Calculated properties

1. tetragonal C2Hf2NNb [I4mm]: EV93 theoretical VBM–CBM gap 0.00 eV
2. tetragonal CuGaHg2Se4 [I-4]: HSE06 theoretical VBM–CBM gap 0.49 eV
3. trigonal Ba5H2O6 [P-3m1]: HSE06 theoretical VBM–CBM gap 3.66 eV
4. monoclinic MoSSe [Cm], ε_biax = +2.25% in the (100) plane: HISS+SOC theoretical VBM–CBM gap 0.95 eV [experimental value: MoSSe (P3m1): band gap = 1.96 eV (film, 1 layer, 13 K, scanning tunnelling spectroscopy)]
5. rhombohedral Cl6GaRu [R-3]: PBEsol+DMFT theoretical VBM–CBM gap 0.28 eV
6. TiAg4 [I4/m], (100) surface, 9.6 Å film: r2SCAN+SOC theoretical VBM–CBM gap 0.00 eV
7. Sn5STe4 [Imm2], on the lattice of Ge5STe4: HSE06 theoretical VBM–CBM gap 0.00 eV
8. monoclinic AlCoH2O4 [Cm]: HSE06 theoretical VBM–CBM gap 3.86 eV
9. rhombohedral MgOSc2 [R-3m]: HISS theoretical VBM–CBM gap 0.00 eV
10. orthorhombic CoMnY [Pmma]: HSE06 theoretical VBM–CBM gap 0.00 eV
11. rhombohedral CaMg3O8 [R-3]: HSE06 theoretical VBM–CBM gap 5.60 eV
12. orthorhombic HPaS5Sr2 [Cmc2_1]: r²SCAN theoretical VBM–CBM gap 1.75 eV